Measured properties

Researchers measured U3Fe2Si7 (Cmmm, 24 atoms per cell, diffraction) and found that its conventional cell volume is 394.6 Å³.
Researchers measured NaAlH2CO5 (Imma, Z = 4, diffraction) and found that its conventional cell volume is 393.5 Å³.
When Nb3SnS6 (P6322, 20 atoms per cell, single crystal, single-crystal X-ray diffraction) is measured, the conventional cell volume is 416.2 Å³.
When SiC (21R (ccchcch stacking), R3m, 42 atoms per cell, hexagonal axes) is measured, the conventional cell volume is 431.6 Å³.
Researchers measured Rb2ZnCl4 (Pnma, 28 atoms per cell, diffraction) and found that its conventional cell volume is 858.5 Å³.
Researchers measured C7H9FN3O3 (P-1, Z = 2, 100 K, diffraction) and found that its conventional cell volume is 423.7 Å³.
When TbScGe (I4/mmm, 12 atoms per cell, powder X-ray diffraction) is measured, the conventional cell volume is 277 Å³.
Researchers measured Ta5Si3 (I4/mcm, 32 atoms per cell, experimental value quoted from Parthé et al. 1955) and found that its conventional cell volume is 501.1 Å³.
Researchers measured Mg2Ge (CaF2 type, Fm-3m, 12 atoms per cell, powder X-ray diffraction) and found that its conventional cell volume is 259.8 Å³.
Researchers measured B12C3 (R-3m, hexagonal axes, 45 atoms per cell) and found that its conventional cell volume is 329.2 Å³.
When GdVO4 (I41/amd, Z = 4, X-ray diffraction) is measured, the conventional cell volume is 327.2 Å³.
Researchers measured MgSiO3 (Pbca, Z = 16, diffraction) and found that its conventional cell volume is 830.9 Å³.